Computed values

r²SCAN predicts that Ba4 Ga1 Sn1 (#2) has a logarithmic volume derivative of the magnetic moment of 0.03 and a bulk modulus (K) of 16.0 GPa.

r²SCAN gives Co2 Si1 Zn3 (#227) a logarithmic volume derivative of the magnetic moment of 3.47 and a bulk modulus (K) of 154 GPa.

r²SCAN gives filled skutterudite CaFe$_{4}$Sb$_{12}$ a logarithmic volume derivative of the magnetic moment of 3.78 and a bulk modulus (K) of 73.3 GPa. When it is measured, the bulk modulus is 87 GPa (filled skutterudite, 300 K, high-pressure synchrotron powder XRD).

r²SCAN gives Co2 Ru1 W1 (#123) a logarithmic volume derivative of the magnetic moment of 5.19 and a bulk modulus (K) of 243 GPa.

r²SCAN gives CrPd5 (P-62m) a logarithmic volume derivative of the magnetic moment of 0.70 and a bulk modulus (K) of 169 GPa.

r²SCAN gives N1 Nb1 Pt1 Ti2 (#123) a logarithmic volume derivative of the magnetic moment of 2.12 and a bulk modulus (K) of 225 GPa.

r²SCAN gives TiFeNiIr (Pmmm) a logarithmic volume derivative of the magnetic moment of 1.28 and a bulk modulus (K) of 210 GPa.

r²SCAN predicts that Ti3TaMn2 (P4/mmm) has a logarithmic volume derivative of the magnetic moment of 9.07 and a bulk modulus (K) of 122 GPa.